Calculated properties

crystal & space group & method & estimated energy of the first Ce³⁺ 4f–5d absorption band [eV] \\
\hline
paralstonite BaC$_2$CaO$_6$ & - & PBEsol ΔSCF, scaled to measurement & 3.54 \\
SrAlSiN3 & P21 & PBEsol ΔSCF, scaled to measurement & 2.95 \\
CaFe2O4-type O$_4$SrY$_2$ & - & r²SCAN+U ΔSCF, scaled to measurement & 2.60 \\
F$_5$GdKLi & P2$_1$/c & PBEsol ΔSCF, scaled to measurement & 4.13 \\